Calculated properties

## orthorhombic PdTe$_{2}$ (Pnnm, No. 58)
r2SCAN+rVV10 results
E$_{hull}$: 62 meV/atom
energy of cohesion: 3.44 eV per atom
density of states at the Fermi energy: 0.48 per eV per atom
band-structure Sommerfeld coefficient γ$_{band}$: 3.39 mJ/(mol K²)
theoretical density: 7.85 g/cm³
ΔE$_{f}$ with SOC: -0.281 eV per atom
measured: PdTe2 (Cd(OH)2 (C6) type, P-3m1): density 8.33 g/cm³ (single crystal, pycnometry); PdTe2 (P-3m1): formation enthalpy -75.75 kJ/mol (298.15 K, solution calorimetry); PdTe2 (P-3m1): Sommerfeld coefficient 6 mJ/(mol K²) (from 0.4 to 3 K, from the normal state's heat capacity, on a single crystal)

## orthorhombic Dy$_{6}$GaNi$_{2}$ (Immm, No. 71)
DFT-r2SCAN results
E$_{hull}$: 4 meV/atom
density of states at the Fermi energy: 0.82 per eV per atom
band-structure Sommerfeld coefficient γ$_{band}$: 17.37 mJ/(mol K²)
theoretical density: 8.88 g/cm³

## orthorhombic Pd$_{5}$V (Cmmm, No. 65)
PBEsol+DMFT results
electronic specific heat coefficient C$_{el}$/T: 32.310 mJ/(mol K²)

## monoclinic PrCu16Zn7AlGe7S32 (Cm, monoclinic)
r2SCAN, harmonic results
upper bound over lower bound of the lowest forbidden phonon frequency range (DFT-r2SCAN, 1 if there is none): 1.11
r2SCAN-calculated energy of zero-point motion: 39.1 meV/atom
vib. entropy (298 K, r2SCAN): 1946 J/(mol K)

## MgHg3S4 (P-43m)
PET-OMAD-S (machine-learned potential) results
lowest Γ-point phonon frequency excluding acoustic modes (imaginary reported as negative): 20.01 cm^-1
mean coefficient of linear thermal expansion at T = 300 K: 2.295 ×10⁻⁶ K⁻¹
average Grüneisen parameter at 300 K: 0.255
C$_{P}$(T = 300 K): 185.12 J/(mol K)
entropy at 298.15 K: 318.56 J/(mol K)

## tetragonal As$_{2}$CoLaRh (P4/nmm, No. 129)
DFT-r2SCAN results
E$_{hull}$: 30 meV/atom
energy of cohesion: 4.90 eV per atom
density of states at the Fermi energy: 0.47 per eV per atom
band-structure Sommerfeld coefficient γ$_{band}$: 5.55 mJ/(mol K²)
theoretical density: 8.64 g/cm³

## monoclinic AlCoY$_{4}$ (C2/c, No. 15)
DFT-r2SCAN results
E$_{hull}$: 69 meV/atom
energy of cohesion: 4.29 eV per atom
density of states at the Fermi energy: 0.76 per eV per atom
band-structure Sommerfeld coefficient γ$_{band}$: 10.80 mJ/(mol K²)
theoretical density: 4.63 g/cm³

## tetragonal P$_{2}$Ti (I4/mcm, No. 140)
DFT-r2SCAN results
E$_{hull}$: 37 meV/atom
energy of cohesion: 4.67 eV per atom
density of states at the Fermi energy: 0.16 per eV per atom
band-structure Sommerfeld coefficient γ$_{band}$: 1.14 mJ/(mol K²)
theoretical density: 4.03 g/cm³
measured: P2Ti (phase not stated): density 4.272 g/cm³ (X-ray)

## 1H-AlCaSi (P$\bar{6}$m2, No. 187)
DFT-r2SCAN results
vibrational contribution to the entropy at 50 K: 6.6 J/(mol K)
vibrational contribution to the entropy at 100 K: 25.5 J/(mol K)
vibrational contribution to the entropy at 200 K: 60.0 J/(mol K)
vibrational contribution to the entropy at 298 K: 85.2 J/(mol K)
vibrational contribution to the entropy at 600 K: 134.4 J/(mol K)
vibrational contribution to the entropy at 1000 K: 171.9 J/(mol K)

## orthorhombic Al$_{8}$Ir$_{2}$V (Immm, No. 71)
DFT-r2SCAN results
E$_{hull}$: 10 meV/atom
energy of cohesion: 4.96 eV per atom
density of states at the Fermi energy: 0.14 per eV per atom
band-structure Sommerfeld coefficient γ$_{band}$: 3.7 mJ/(mol K²)
theoretical density: 6.58 g/cm³
ΔE$_{f}$ with SOC: -0.623 eV per atom

## orthorhombic AlInN$_{2}$ (Pna2$_{1}$, No. 33)
r2SCAN, harmonic, at constant volume results
r²SCAN-calculated harmonic lattice heat capacity C$_{v}$ at 298 K: 68.8 J/(mol K)

## hexagonal AlGa$_{2}$Zr$_{6}$ (P$\bar{6}$2m, No. 189)
DFT-r2SCAN results
E$_{hull}$: 59 meV/atom
energy of cohesion: 5.25 eV per atom
density of states at the Fermi energy: 0.72 per eV per atom
band-structure Sommerfeld coefficient γ$_{band}$: 15.21 mJ/(mol K²)
theoretical density: 6.27 g/cm³

## orthorhombic B$_{4}$MoNb$_{2}$Ti$_{3}$ (Amm2, No. 38)
DFT-r2SCAN results
E$_{hull}$: 32 meV/atom
energy of cohesion: 6.43 eV per atom
density of states at the Fermi energy: 0.55 per eV per atom
band-structure Sommerfeld coefficient γ$_{band}$: 13.0 mJ/(mol K²)
theoretical density: 6.57 g/cm³

## rhombohedral Co$_{3}$PdSi$_{4}$ (R3, No. 146)
PET-OMAD-S (machine-learned potential) results
lowest Γ-point phonon frequency excluding acoustic modes (imaginary reported as negative): 138.3 cm^-1
mean coefficient of linear thermal expansion at T = 300 K: 10.21 ×10⁻⁶ K⁻¹
average Grüneisen parameter at 300 K: 2.059
C$_{P}$(T = 300 K): 177.28 J/(mol K)
entropy at 298.15 K: 184.88 J/(mol K)

## tetragonal Ag$_{4}$LaSc$_{3}$ (P4/mmm, No. 123)
DFT-r2SCAN results
E$_{hull}$: 51 meV/atom
energy of cohesion: 3.65 eV per atom
density of states at the Fermi energy: 0.71 per eV per atom
band-structure Sommerfeld coefficient γ$_{band}$: 13.44 mJ/(mol K²)
theoretical density: 6.69 g/cm³

## orthorhombic Au$_{10}$BiZn$_{2}$ (Fmmm, No. 69)
DFT-r2SCAN results
E$_{hull}$: 68 meV/atom
energy of cohesion: 3.06 eV per atom
density of states at the Fermi energy: 0.31 per eV per atom
band-structure Sommerfeld coefficient γ$_{band}$: 9.6 mJ/(mol K²)
theoretical density: 15.97 g/cm³
ΔE$_{f}$ with SOC: -0.018 eV per atom